crystal; space group; system; functional; result; measured
BaGe2As2; P42mc, #105; temperature: 300; r²SCAN; phonon thermal conductivity along the c axis at room temperature from r2SCAN Boltzmann transport calculations 1.46 W m⁻¹ K⁻¹; -
Be2GeO4; I-42d; temperature: 300; r²SCAN; "phonon thermal conductivity along the c axis at room temperature from r2SCAN Boltzmann transport calculations 48.53 W m⁻¹ K⁻¹; lattice thermal conductivity enhancement on isotopic purification at room temperature (r2SCAN) 8.4 %"; -
brownmillerite barium indate; -; temperature: 300, grain: 5; r²SCAN; phonon thermal conductivity along the c axis at room temperature from r2SCAN Boltzmann transport calculations 2.94 W m⁻¹ K⁻¹; -
ordered Hg0.5Cd0.25Zn0.25Te; I-42m, #121; temperature: 300; r2SCAN+rVV10; phonon thermal conductivity along the c axis at room temperature from r2SCAN Boltzmann transport calculations 0.72 W m⁻¹ K⁻¹; -
cubic boron phosphide; -; temperature: 300, grain: 20; r²SCAN; phonon thermal conductivity along the c axis at room temperature from r2SCAN Boltzmann transport calculations 470.16 W m⁻¹ K⁻¹; thermal conductivity 350 W/(m K) (300 K)
Zn2VN3; Imm2, #44; temperature: 300; r²SCAN; phonon thermal conductivity along the c axis at room temperature from r2SCAN Boltzmann transport calculations 32.70 W m⁻¹ K⁻¹; -
AgZn3AuO5; Cm, #8; temperature: 300; r²SCAN; phonon thermal conductivity along the c axis at room temperature from r2SCAN Boltzmann transport calculations 7.32 W m⁻¹ K⁻¹; -
CsMgAlF6; Imma; temperature: 300; r²SCAN; phonon thermal conductivity along the c axis at room temperature from r2SCAN Boltzmann transport calculations 1.92 W m⁻¹ K⁻¹; -
GeSi3C4; Pmn21; temperature: 300; r²SCAN; phonon thermal conductivity along the c axis at room temperature from r2SCAN Boltzmann transport calculations 206.96 W m⁻¹ K⁻¹; -